What is the first electron affinity of indium? It is 0.38 eV.

Arsenic has a first electron affinity of 0.80 eV.

Tables give the first electron affinity of ruthenium as 1.05 eV.

Bromine has a first electron affinity of 3.36 eV.

The measured first electron affinity of gadolinium is 0.21 eV.

The first electron affinity of carbon is 1.26 eV.